{"formula": "amorphous Al53Y47 oxynitride with 39% N", "xc": "r²SCAN+rVV10", "remark": "a learned potential made the glass", "vibrational entropy at 300 K [k_B per atom]": 2.07, "zero-point energy [meV/atom]": 76.4}
{"formula": "AlPt₈", "sg": "#139", "xc": "r²SCAN", "energy above hull [meV/atom]": 0.0, "cohesive energy [eV/atom]": 5.79, "states at Fermi level [per eV per atom]": 0.96, "unenhanced Sommerfeld coefficient [mJ/(mol K²)]": 20.34, "density [g/cm³]": 19.49, "formation energy with spin-orbit coupling [eV/atom]": -0.327}
{"formula": "BaS₄Sb₂", "sg": "#14", "xc": "r²SCAN+rVV10", "isochoric heat capacity (50 K) [J/(mol K)]": 63.0, "isochoric heat capacity (100 K) [J/(mol K)]": 113.4, "isochoric heat capacity (200 K) [J/(mol K)]": 151.9, "isochoric heat capacity (298 K) [J/(mol K)]": 163.8, "isochoric heat capacity (600 K) [J/(mol K)]": 171.5, "isochoric heat capacity (1000 K) [J/(mol K)]": 173.6}
{"formula": "Hf₂IrMn", "sg": "#139", "xc": "PBEsol+DMFT", "electronic heat capacity coefficient γ [mJ/(mol K²)]": 1.740}
{"formula": "epsilon-Co₃N", "case": "-1.5% biaxial strain in the (11-20) plane", "xc": "PBEsol+DMFT", "electronic heat capacity coefficient γ [mJ/(mol K²)]": 39.656}
{"formula": "Ga₂MgNi₂Y", "sg": "#12", "xc": "PBEsol+DMFT", "electronic heat capacity coefficient γ [mJ/(mol K²)]": 10.158}
{"formula": "Hf₁₄MoO₃₂Zr", "sg": "#1", "case": "element: Mo", "xc": "a learned potential, harmonic, at constant volume, without any electrons' part, on a structure that the potential relaxed and DFT didn't", "harmonic heat capacity at 298 K by a learned potential [J/(mol K)]": 893}
{"formula": "CSc₂", "sg": "#164", "xc": "r²SCAN", "energy above hull [meV/atom]": 26, "cohesive energy [eV/atom]": 5.78, "states at Fermi level [per eV per atom]": 0.45, "unenhanced Sommerfeld coefficient [mJ/(mol K²)]": 3.15, "density [g/cm³]": 3.13}
{"formula": "AgMgPtZr", "sg": "#216", "xc": "r²SCAN", "lowest optical phonon at the zone centre (negative if imaginary) [cm⁻¹]": 71.99, "mean linear thermal expansion coefficient at 300 K [10⁻⁶/K]": 11.80, "mean Grüneisen parameter at 300 K": 2.079, "heat capacity at constant pressure at 300 K [J/(mol K)]": 99.00, "entropy at 298.15 K [J/(mol K)]": 160.84}
{"formula": "Ir₃V", "sg": "#194", "xc": "PBEsol+DMFT", "electronic heat capacity coefficient γ [mJ/(mol K²)]": 3.860}
{"formula": "FeSn2", "xc": "r²SCAN", "volume change on forming from the elements [%]": -13.2, "heat of formation [kJ/mol]": 17.88, "energy above competing phases [kJ/mol]": 18.0, "Young's modulus [GPa]": 125, "bulk modulus [GPa]": 75, "shear modulus [GPa]": 51}
{"formula": "Co₈Cu₂TaW", "sg": "#115", "case": "2 + 2 superlattice", "xc": "PBEsol+DMFT", "electronic heat capacity coefficient γ [mJ/(mol K²)]": 52.25}
{"formula": "B₄Fe₄Hf", "sg": "#137", "xc": "r²SCAN", "energy above hull [meV/atom]": 230, "cohesive energy [eV/atom]": 5.82, "states at Fermi level [per eV per atom]": 0.29, "unenhanced Sommerfeld coefficient [mJ/(mol K²)]": 6.21, "density [g/cm³]": 8.90, "formation energy with spin-orbit coupling [eV/atom]": -0.288}
{"formula": "AlLaMgPd₂", "sg": "#129", "xc": "r²SCAN, harmonic, at constant volume", "harmonic heat capacity at 298 K by r2SCAN [J/(mol K)]": 117.5}
{"formula": "Co₂CrSe₄", "sg": "#111", "xc": "PBEsol+DMFT", "electronic heat capacity coefficient γ [mJ/(mol K²)]": 63.854}
{"formula": "theta-Al₂O₃", "xc": "r²SCAN", "isochoric heat capacity (50 K) [J/(mol K)]": 2.5, "isochoric heat capacity (100 K) [J/(mol K)]": 16.5, "isochoric heat capacity (200 K) [J/(mol K)]": 53.5, "isochoric heat capacity (298 K) [J/(mol K)]": 78.5, "isochoric heat capacity (600 K) [J/(mol K)]": 109.5, "isochoric heat capacity (1000 K) [J/(mol K)]": 118.5, "experimental value": "Al2O3 (R-3c): heat capacity = 79 J/(mol K) (298.15 K, evaluated compilation)"}